First-principles data

[a hybrid's calculation of manganese's light (HSE06 ΔSCF on r2SCAN+U's structure, scaled to measurement)] hexagonal F3MgRb: Mn²⁺ photoluminescence (PL) energy = 2.207 eV
[r2SCAN meta-GGA] hexagonal BiMg14Ni in P-6m2 (remark: metallic, and in good metals electrons carry most of the heat): Pugh's ductility index (B/G) = 2.40, longitudinal sound velocity vL = 4.85 km s⁻¹, speed of sound (transverse waves) = 2.51 km s⁻¹, Debye sound velocity vD = 2.81 km s⁻¹, Debye temperature θD = 301 K, minimum lattice thermal conductivity = 0.71 W/(m·K)
[r2SCAN+rVV10] amorphous Ge45Te39Se16 (remark: a learned potential made the glass; its conductivities tend to be high): Cahill-Pohl minimum thermal conductivity at 300 K = 0.31 W/(m·K), high-temperature minimum thermal conductivity (Cahill model) = 0.31 W/(m·K), longitudinal sound velocity = 2.56 km s⁻¹, transverse acoustic velocity = 1.43 km s⁻¹
[r2SCAN meta-GGA] ScRhIn2 in I4/mmm: imaginary part of the dielectric constant due to interband transitions at 3 eV = 14, imaginary part of the dielectric constant due to interband transitions at 5 eV = 7.4
[HSE06 hybrid DFT] cubic LiO8Pa3 in Pm-3m: high-frequency dielectric constant ε∞ = 4.85, min ω_opt(Γ) = 87 1/cm, frequency of the highest optical mode at the Γ point (LO–TO splitting included) = 698 1/cm
[HSE06 hybrid DFT] IrAsTe in Pca21, -2.25% uniaxial strain along [010], other dimensions held: strong-absorption edge at α = 10 × 10⁴ cm⁻¹ = 2.509 eV, reflectance at 589 nm = 38.81 %, index of refraction n for 589 nm light = 4.303, Im(ñ) at 589 nm = 0.073, index of refraction n for 193 nm light = 2.123, Im(ñ) at 193 nm = 2.610
[r2SCAN meta-GGA] monoclinic Cr2Na2S6Ti in C2/m: avg. Bader charge (Na) = 0.86 e, avg. Bader charge (Cr) = 1.42 e, avg. Bader charge (Ti) = 1.91 e, avg. Bader charge (S) = -1.08 e
[r2SCAN meta-GGA] orthorhombic Al5Sb3Se3 in Pmm2: powder SHG coefficient = 23.3 pm/V, largest nonlinear optical coefficient d with fundamental and second harmonic polarised in the same direction = 34.0 pm/V, nonlinear optical Miller delta δM = 0.089 pm/V
[HSE06 hybrid DFT] monoclinic H3KO8Se2 in P2_1/c, O-site F (F_O), reduced coordinates (0.38, 0.22, 0.88), position 4e: charge-state transition level (1+/1-) referenced to the VBM = 2.77 eV, charge-state transition level (1+/1-) under the CBM = 3.05 eV
[PET-OMat-S+D3(BJ) (machine-learned potential)] orthorhombic AgCdCuSe2SiTe2 in Aem2: Hill shear modulus = 15.55 GPa, Young's modulus (Voigt–Reuss–Hill average) = 42.56 GPa, frequency of the highest optical mode at Γ in the computed cell = 384.9 1/cm, energy per atom referenced to the C2 atomic arrangement = 4.866 meV atom⁻¹, Voigt-Reuss-Hill Poisson ratio ν_VRH = 0.369, polycrystalline longitudinal elastic wave velocity vl = 3.611 km s⁻¹
[r2SCAN+SOC] monoclinic AsGe2P3Zn2 in C2, electron carriers: Seebeck coefficient α for a doping density of 1e+18/cm³ at 300 K = -525 μV K⁻¹, Seebeck coefficient α for a doping density of 1e+19/cm³ at 300 K = -331 μV K⁻¹, Seebeck coefficient α for a doping density of 1e+20/cm³ at 300 K = -161 μV K⁻¹, Seebeck coefficient α for a doping density of 1e+21/cm³ at 300 K = -57 μV K⁻¹
[HSE06 hybrid DFT] Li2MoSiN4 in I-4: computed minimum direct energy gap = 3.24 eV, computed E_gap with SO coupling = 3.11 eV
[G0W0 from r2SCAN] orthorhombic BeC8Li2Si4 in Imm2: smallest direct energy gap from single-shot GW with r²SCAN orbitals and eigenvalues = 3.56 eV, Eg,dir − Eg (G0W0 on r2SCAN) = 0.36 eV
[r2SCAN+rVV10] SeS2 in P1: per-atom electron population of the occupied Se(4p) states = 4.0, mean energy of the filled selenium 4p states measured from the valence band edge = -3.12 eV, per-atom electron population of the occupied S(3p) states = 4.1, mean energy of the filled sulfur 3p states measured from the valence band edge = -3.90 eV
[r2SCAN+rVV10] monoclinic Cs2Na2NpS4 in C2/m: Na–S nearest-neighbor distance = 2.63 Å, Np–S nearest-neighbor distance = 2.72 Å, Cs–S nearest-neighbor distance = 3.47 Å
[r2SCAN meta-GGA] RhZn3 in P63/mmc: EFG Vzz (Rh) = -2.47 ×10²¹ V/m², asymmetry parameter of the electric field gradient at Rh = 0.00, EFG Vzz (Zn) = 2.51 ×10²¹ V/m², asymmetry parameter of the electric field gradient at Zn = 0.48, Zn quadrupolar coupling magnitude = 7.40 MHz, highest pure quadrupole resonance frequency of zinc = 2.13 MHz
[mBEEF] orthorhombic Br3Cs2HgI in Immm: direction-averaged hole mass mh (harmonic mean) = 0.470 mₑ
[r2SCAN meta-GGA] MoxW1−xO3 (x = 0.25) in P2_1/c, random substitutional alloy: mean atomic volume = 13.4 Å^3/atom
[r2SCAN+rVV10] La4Bi2AsN2 in C2/m: As quadrupolar coupling magnitude = 29.7 MHz, highest pure quadrupole resonance frequency of arsenic = 16.3 MHz, EFG Vzz (N) = -1.22 ×10²¹ V/m², asymmetry parameter of the electric field gradient at N = 0.24, N quadrupolar coupling magnitude = 0.605 MHz, highest pure quadrupole resonance frequency of nitrogen = 0.491 MHz
[r2SCAN+U] triclinic MnO7TeV2 in P-1: Pugh's ductility index (B/G) = 1.92, longitudinal sound velocity vL = 5.01 km s⁻¹, speed of sound (transverse waves) = 2.78 km s⁻¹, Debye sound velocity vD = 3.10 km s⁻¹, Debye temperature θD = 391 K, minimum lattice thermal conductivity = 1.1 W/(m·K)
[r2SCAN+rVV10] pyrite-type Se2Zn: Debye average elastic wave velocity (vm) = 2.60 km s⁻¹, max. P-wave velocity VP over all directions = 4.65 km s⁻¹, slowest speed of sound in any crystal direction = 1.88 km s⁻¹, polycrystalline acoustic impedance = 26.2 MRayl, minimum lattice thermal conductivity at 300 K (Cahill model) = 0.63 W/(m·K)
[r2SCAN meta-GGA] KInMo2O8 in Pnma (remark: elastically unstable): mass density = 4.11 g/cm³
[r2SCAN+rVV10] tetragonal ZrH2(101) on orthorhombic PdGe(011): work of separation = 2.19 J/m2, smallest cross-interface atomic separation = 2.24 Å, contact potential difference = -1.04 eV
[r2SCAN meta-GGA] orthorhombic CoNiRhTa in Pmmm: mean imaginary part of the interband dielectric function from 800 to 2500 nm = 25
[phonons alone in r2SCAN, at 300 K] tetragonal AuBCaPt2 in I4mm: electronic mean free path ℓ at T = 300 K calculated with r²SCAN = 19.7 nm
[HSE12s] NbNiSn in F-43m, at 1.5 GPa: min. optical phonon freq. at Γ (imag. as negative) = 204.9 1/cm
[r2SCAN meta-GGA] rhombohedral C3NNb2V2 in R-3m: elastic stiffness constant C33 = 547.3 GPa, elastic stiffness constant C44 = 188.5 GPa, Voigt-Reuss-Hill Poisson ratio ν_VRH = 0.248, polycrystalline longitudinal elastic wave velocity vl = 8.927 km s⁻¹, aggregate shear-wave velocity VS = 5.168 km s⁻¹, elastic Debye temperature θD = 792.6 K
[r2SCAN+U] hexagonal Ba3CoO9Sb2 (0001) in P6_3/mmc, outermost layer half a layer of Co, subsurface BaO3, from the bulk band edges: E_vac − E_VBM = 4.89 eV
[DFT (PBEsol)] triclinic AlCu2InS2Se2 in P1, external pressure of 3 GPa: mean atomic volume = 20.2 Å^3/atom
[r2SCAN+U] orthorhombic FeMo2O8Tl in Pnma: Mo–O nearest-neighbor distance = 1.72 Å, Fe–O nearest-neighbor distance = 1.98 Å, Tl–O nearest-neighbor distance = 2.67 Å
[DFT (PBEsol)] tetragonal IrMo2Si3 in P4/mmm, biaxial ε∥ = +3%, (110) plane: min. optical phonon freq. at Γ (imag. as negative) = 43.18 1/cm
[HSE06 hybrid DFT] monoclinic Cu2GeO4 in C2/c, -1.5% biaxial (110) strain at constant perpendicular cell length: nearest-neighbor distance averaged over all atoms = 1.806 Å, shortest Cu nearest-neighbour distance = 1.924 Å, maximum distance from Cu to its first-shell neighbors = 1.939 Å